When TiMnCoGe (space group No. 216) (at 300 K) is calculated with r²SCAN, the frequency ω at which the normalized cumulative κL reaches 50% is 153 cm^-1 and the frequency ω at which the normalized cumulative κL reaches 90% is 267 cm^-1.

We ran r²SCANh on LiSnBr₃ (space group No. 2) and found that its calculated maximum gap around the Fermi energy is 3.368 eV and its calculated energy gap between occupied and unoccupied states is 3.368 eV.

We ran r²SCAN+rVV10 on Y₂Te₃ (yttrium sesquitelluride) (space group No. 12) (at 300 K) and found that its phonon frequency at 50% of cumulative κ_lat (grain size 100 nm) is 44 cm^-1 and its phonon frequency at 90% of cumulative κ_lat (grain size 100 nm) is 123 cm^-1.

When Mg₂GeO₄ (magnesium orthogermanate) (space group No. 70) is calculated with r²SCAN, the stiffness coefficient c11 is 167 GPa, the stiffness coefficient c12 is 53.4 GPa, the stiffness coefficient c13 is 97.9 GPa, the stiffness coefficient c22 is 278 GPa, the stiffness coefficient c23 is 40.6 GPa and the stiffness coefficient c33 is 286 GPa.

When S replacing N in spinel tin(IV) nitride (in equilibrium with the phases into which the crystal would decompose) is calculated with r²SCAN with HSE06 band edges (remark: further charges may be stable), the charge-state 0 formation energy (EF at the VB maximum) is 1.50 eV.

When Tl₂Ra₂Ca₂Cu₃O₁₀ (space group No. 44) is calculated with r²SCAN, the magnitude of ms(Cu) with SOC is 0.43 μ_B.

We ran r²SCAN on WAlSi (space group No. 153) and found that its tungsten electric field gradient (Vzz) is -13.3 ×10²¹ V/m², its EFG asymmetry (W) is 0.00, its aluminum electric field gradient (Vzz) is -2.26 ×10²¹ V/m², its EFG asymmetry (Al) is 0.12, its modulus of the aluminum nuclear quadrupole coupling e²Qq/h is 8.01 MHz and its highest zero-field quadrupole resonance frequency of the Al nuclei is 2.40 MHz.

We ran r²SCAN+rVV10 on Rb₅SbO₄Br₂ (space group No. 38) and found that its m*h,∥c is 2.1 m₀ and its effective mass of holes in the b direction is 6.0 m₀.

We ran r²SCAN on BaO2 (space group C2/c) (remark: without LO-TO splitting) and found that its highest Γ-point phonon frequency is 939 cm^-1. Measurements on BaO2 (I4/mmm) find a highest zone-centre phonon of 843 cm⁻¹ (powder, Raman).

We ran GFN1-xTB (tight binding) on rhombohedral Bi2Se3 (space group R-3m) and found that its volume is 26 Å³/atom. When it is measured, the volume is 28.38 Å³/atom (diffraction).

When TiFeCoSn (space group No. 216) is calculated with DFT-LDA, the DOS within ~0.2 eV of EF is 0.602 states/eV per atom, the Fermi-surface average of vF is 2.131 10⁵ m/s, the spin polarisation near the Fermi level is 82.47 % and the largest on-site spin moment is 0.690 μ_B.

We ran r²SCAN on V₄Pd₅ (space group No. 139) and found that its calculated E_gap is 0.0 eV.

We ran r²SCAN on SrMoS₄ (space group No. 88) and found that its lowest zone-center optical phonon frequency (negative if imaginary) is 28.83 cm^-1.

When Ba2CuMgSb2F14 (space group P-1) is calculated with r²SCAN+U, the energy above the convex hull is 78 meV per atom, the theoretical density is 4.78 g/cc and the energy of formation including the spin-orbit interaction is -3.079 eV atom⁻¹.

When SrCa₂InO (space group No. 123) is calculated with r²SCAN+rVV10, the unscreened free-carrier plasma energy ħω_p is 3.26 eV, the lowest of the three principal unscreened plasma energies is 2.00 eV, the first (lowest) plasmon energy is 8.13 eV, the solar absorptivity of the opaque material is 61 %, the daylight transmittance of a 10 nm film is 42 % and the width of the hyperbolic frequency range is 0.59 eV.

When LaNiB₃O₇ (space group No. 67) is calculated with r²SCAN+U and HSE06, the high-frequency dielectric constant is 3.53, the ε_ion is 8.27, the optical refractive index is 1.88, the Δn is 0.021, the sub-bandgap reflectance is 0.093 and the αel is 12.0 Å³ per formula unit.

When PdPt2Zn3 (space group P4/mmm) is calculated with r²SCAN, the lightness (L*) is 80, the a* coordinate in CIELAB color space is 0.00, the CIELAB b* is 6 and the chroma (C*ab) is 6.

We ran r²SCAN+rVV10 on ZrTiTe₄ (space group No. 10) and found that its theoretical density is 6.18 g/cc, its ΔE vs. competing phases is 15 meV per atom, its cohesive energy (E_coh) is 4.41 eV atom⁻¹ and its total density of states (TDOS) at EF is 0.33 per eV per atom.

We ran r²SCAN+rVV10 on La₂SeS (space group No. 123) and found that its optical absorption per unit volume of a small spherical particle in water between 400 and 700 nm is 42 μm²/μm³ and its optical absorption per unit volume of a small spherical particle in water between 700 and 1350 nm is 14 μm²/μm³.

We ran r²SCAN + SOC on Fe₅O₄F₈ (space group No. 65) and found that its net spin magnetization is 0.24 T.

When YScPd₄Zn₂ (space group No. 166) is calculated with r²SCAN, the Sc–Pd nearest-neighbor distance is 2.62 Å, the Pd–Zn nearest-neighbor distance is 2.67 Å and the Y–Pd nearest-neighbor distance is 2.91 Å.

When a native Ge interstitial in MgGe₂O₅ (space group No. 2) is calculated with r²SCAN with HSE06 band edges, the (+2/0) defect level above the top of the valence band is 3.51 eV and the (+2/0) defect level below the bottom of the conduction band is 1.15 eV.

When F replacing Se in spinel Y₂MgSe₄ (in the growth that favours it most) is calculated with r²SCAN+rVV10 with HSE06 band edges, the midgap formation energy is 0.33 eV.

When the (101) surface of YCu4Zn2 (space group I4/mmm) (11.6 Å film) is calculated with vdW-DF3-opt1, the DOS within ~0.2 eV of EF is 0.508 states/eV per atom.